Simulation summary

| Crystal | Space group | measured | Method | Result |
|---|---|---|---|---|
| Pd$_{2}$RhSb | #216 | - | r²SCAN | interband imaginary permittivity ε″ at 0.5 eV 44; interband imaginary permittivity ε″ at 0.75 eV 13; interband imaginary permittivity ε″ at 1 eV 17; interband imaginary permittivity ε″ at 1.25 eV 22; interband imaginary permittivity ε″ at 1.5 eV 23; interband imaginary permittivity ε″ at 2 eV 12 |
| P-4m2 Ga2AsP(100) [zincblende (110)] on P63/mmc YSF(10-10) | - | - | r²SCAN+rVV10 with HSE06 band edges | E$_{v}$(Ga$_{2}$AsP) - E$_{v}$(YSF) 1.54 eV; E$_{c}$(Ga$_{2}$AsP) - E$_{c}$(YSF) -0.237 eV |
| AsLaNNi$_{2}$ | #63 | resistivity 350 μΩ cm (polycrystal, 295 K, DC resistivity) | r²SCAN | room-temperature resistivity 38 micro-ohm cm |
| F$_{7}$K$_{3}$W | #8 | - | r²SCAN+U | calculated VBM–CBM gap 3.9 eV |